Rb3NbO8 (I-42m)
functional: DFT-PBEsol
softest optical mode frequency at q = 0 (negative if unstable): 32.98 cm^-1
α$_{V}$/3 (300 K): 37.42 10⁻⁶/K
heat-capacity-weighted average of the mode Grüneisen parameters at 300 K: 1.719
heat capacity C$_{p}$ at 300 K: 254.4 J/(mol K)
entropy at 298.15 K: 343.4 J/(mol K)

tetragonal ordered Ge$_{0.75}$Si$_{0.25}$ (P$\bar{4}$m2)
functional: PET-OMAD-S (machine-learned potential)
softest optical mode frequency at q = 0 (negative if unstable): 83.62 cm^-1
α$_{V}$/3 (300 K): 4.269 10⁻⁶/K
CTE perpendicular to c at 300 K: 1.507 10⁻⁶/K
c-axis coefficient of thermal expansion (CTE) at 300 K: 9.792 10⁻⁶/K
heat-capacity-weighted average of the mode Grüneisen parameters at 300 K: 0.529
heat capacity C$_{p}$ at 300 K: 22.47 J/(mol K)

In2NP (P3m1)
functional: PET-OMAD-S (machine-learned potential)
softest optical mode frequency at q = 0 (negative if unstable): 63.03 cm^-1
α$_{V}$/3 (300 K): 4.914 10⁻⁶/K
CTE perpendicular to c at 300 K: 0.388 10⁻⁶/K
c-axis coefficient of thermal expansion (CTE) at 300 K: 13.97 10⁻⁶/K
heat-capacity-weighted average of the mode Grüneisen parameters at 300 K: 0.704
heat capacity C$_{p}$ at 300 K: 86.48 J/(mol K)

tetragonal Sr$_{2}$Bi (I4/mmm)
functional: PET-OMAD-S (machine-learned potential)
softest optical mode frequency at q = 0 (negative if unstable): 47.17 cm^-1
α$_{V}$/3 (300 K): 16.04 10⁻⁶/K
CTE perpendicular to c at 300 K: 18.30 10⁻⁶/K
c-axis coefficient of thermal expansion (CTE) at 300 K: 11.52 10⁻⁶/K
heat-capacity-weighted average of the mode Grüneisen parameters at 300 K: 1.137
heat capacity C$_{p}$ at 300 K: 75.00 J/(mol K)

cubic calcium boride (CaB6) (Pm$\bar{3}$m)
functional: DFT-PBE
softest optical mode frequency at q = 0 (negative if unstable): 124.1 cm^-1
α$_{V}$/3 (300 K): 5.732 10⁻⁶/K
heat-capacity-weighted average of the mode Grüneisen parameters at 300 K: 1.175
heat capacity C$_{p}$ at 300 K: 95.48 J/(mol K)
entropy at 298.15 K: 83.93 J/(mol K)
observed: linear thermal expansion coefficient 6.5 10⁻⁶/K (293 to 1073 K), standard entropy 18.47 cal/(mol K) (298 K)

chalcopyrite copper indium ditelluride (CuInTe2)
functional: DFT-PBEsol
softest optical mode frequency at q = 0 (negative if unstable): 49.18 cm^-1
α$_{V}$/3 (300 K): 7.684 10⁻⁶/K
heat-capacity-weighted average of the mode Grüneisen parameters at 300 K: 0.864
heat capacity C$_{p}$ at 300 K: 97.28 J/(mol K)
entropy at 298.15 K: 173.40 J/(mol K)
observed: linear thermal expansion coefficient 7.1 10⁻⁶/K, standard entropy 180.8 J/(mol K) (298 K, integrated from measured Cp, low-temperature calorimetry)

alpha-rhombohedral elemental boron (B)
functional: DFT-PBEsol
softest optical mode frequency at q = 0 (negative if unstable): 489.1 cm^-1
α$_{V}$/3 (300 K): 3.408 10⁻⁶/K
CTE perpendicular to c at 300 K: 3.643 10⁻⁶/K
c-axis coefficient of thermal expansion (CTE) at 300 K: 2.938 10⁻⁶/K
heat-capacity-weighted average of the mode Grüneisen parameters at 300 K: 0.881
heat capacity C$_{p}$ at 300 K: 10.95 J/(mol K)
observed: B (phase not stated): linear thermal expansion coefficient 5 10⁻⁶/K (273 to 373 K), linear thermal expansion coefficient 5 10⁻⁶/K (296 K, boron fibre, density 2.4 g/cm3), heat capacity 11.087 J/(mol K); B (β, rhombohedral, R-3m): Grüneisen parameter 1 (high-temperature value, thermal expansion)

cubic calcium dichloride (CaCl2) (Fm$\bar{3}$m)
functional: PET-OMAD-S (machine-learned potential)
softest optical mode frequency at q = 0 (negative if unstable): 158.1 cm^-1
α$_{V}$/3 (300 K): 27.26 10⁻⁶/K
heat-capacity-weighted average of the mode Grüneisen parameters at 300 K: 2.123
heat capacity C$_{p}$ at 300 K: 75.15 J/(mol K)
entropy at 298.15 K: 107.46 J/(mol K)
observed: CaCl2 (Pnnm): linear thermal expansion coefficient 22.3 10⁻⁶/K (300 to 463 K), standard entropy 108.4 J/(mol K) (298 K); CaCl2 (orthorhombic C35, Pnnm): heat capacity 72.61 J/(mol K) (298 K)

ilmenite-type magnesium metasilicate (MgSiO3), at 6 gigapascals
functional: DFT-PBEsol
softest optical mode frequency at q = 0 (negative if unstable): 297.6 cm^-1
α$_{V}$/3 (300 K): 5.509 10⁻⁶/K
CTE perpendicular to c at 300 K: 4.820 10⁻⁶/K
c-axis coefficient of thermal expansion (CTE) at 300 K: 6.887 10⁻⁶/K
heat-capacity-weighted average of the mode Grüneisen parameters at 300 K: 1.245
heat capacity C$_{p}$ at 300 K: 78.25 J/(mol K)
observed: MgSiO3 (R-3) at ambient pressure: linear thermal expansion coefficient 8.13 10⁻⁶/K (298 to 876 K, X-ray cell volumes), heat capacity 77 J/(mol K) (300 K, smoothed fit to three published calorimetric data sets); MgSiO3 (enstatite, Pbca) at ambient pressure: Grüneisen parameter 1.23 (300 K); MgSiO3 (ilmenite, R-3) at ambient pressure: linear thermal expansion coefficient 10 10⁻⁶/K (along c, 298 to 876 K)

tetragonal In$_{2}$AlP$_{3}$ (I$\bar{4}$m2)
functional: PET-OMAD-S (machine-learned potential)
softest optical mode frequency at q = 0 (negative if unstable): 63.63 cm^-1
α$_{V}$/3 (300 K): 3.765 10⁻⁶/K
heat-capacity-weighted average of the mode Grüneisen parameters at 300 K: 0.518
heat capacity C$_{p}$ at 300 K: 132.54 J/(mol K)
entropy at 298.15 K: 172.92 J/(mol K)

cubic mercury difluoride (HgF2) (Fm$\bar{3}$m)
functional: DFT-PBEsol
softest optical mode frequency at q = 0 (negative if unstable): 193.4 cm^-1
entropy at 298.15 K: 101.19 J/(mol K)

alpha-trimagnesium diantimonide (Mg3Sb2)
functional: DFT-PBEsol
softest optical mode frequency at q = 0 (negative if unstable): 74.62 cm^-1
α$_{V}$/3 (300 K): 17.17 10⁻⁶/K
CTE perpendicular to c at 300 K: 16.47 10⁻⁶/K
c-axis coefficient of thermal expansion (CTE) at 300 K: 18.58 10⁻⁶/K
heat-capacity-weighted average of the mode Grüneisen parameters at 300 K: 1.533
heat capacity C$_{p}$ at 300 K: 121.20 J/(mol K)
observed: linear thermal expansion coefficient 22.3 10⁻⁶/K (polycrystal, 300 to 773 K, dilatometry), linear thermal expansion coefficient 18.8 10⁻⁶/K (trigonal, CaAl2Si2-type, in the basal plane, 299 to 770 K, multi-temperature synchrotron powder XRD), linear thermal expansion coefficient 24.2 10⁻⁶/K (trigonal, CaAl2Si2-type, along c, 299 to 770 K, multi-temperature synchrotron powder XRD), heat capacity 124.6 J/(mol K) (298 K)

tetragonal TaSiC$_{2}$ (P$\bar{4}$m2)
functional: PET-OMAD-S (machine-learned potential)
softest optical mode frequency at q = 0 (negative if unstable): 96.76 cm^-1
α$_{V}$/3 (300 K): 2.288 10⁻⁶/K
heat-capacity-weighted average of the mode Grüneisen parameters at 300 K: 0.629
heat capacity C$_{p}$ at 300 K: 66.76 J/(mol K)
entropy at 298.15 K: 65.76 J/(mol K)

rhombohedral PbSnSe$_{2}$ (R$\bar{3}$m)
functional: PET-OMAD-S (machine-learned potential)
softest optical mode frequency at q = 0 (negative if unstable): 34.82 cm^-1
α$_{V}$/3 (300 K): 26.17 10⁻⁶/K
heat-capacity-weighted average of the mode Grüneisen parameters at 300 K: 2.443
heat capacity C$_{p}$ at 300 K: 104.00 J/(mol K)
entropy at 298.15 K: 203.16 J/(mol K)

tetragonal MoSiAs (P4/nmm)
functional: DFT-PBEsol
softest optical mode frequency at q = 0 (negative if unstable): 128.7 cm^-1
α$_{V}$/3 (300 K): 9.764 10⁻⁶/K
heat-capacity-weighted average of the mode Grüneisen parameters at 300 K: 2.091
heat capacity C$_{p}$ at 300 K: 69.15 J/(mol K)
entropy at 298.15 K: 86.13 J/(mol K)

InGaAl2P4 (P-42m)
functional: PET-OMAD-S (machine-learned potential)
softest optical mode frequency at q = 0 (negative if unstable): 67.87 cm^-1
α$_{V}$/3 (300 K): 3.467 10⁻⁶/K
heat-capacity-weighted average of the mode Grüneisen parameters at 300 K: 0.481
heat capacity C$_{p}$ at 300 K: 172.80 J/(mol K)
entropy at 298.15 K: 208.32 J/(mol K)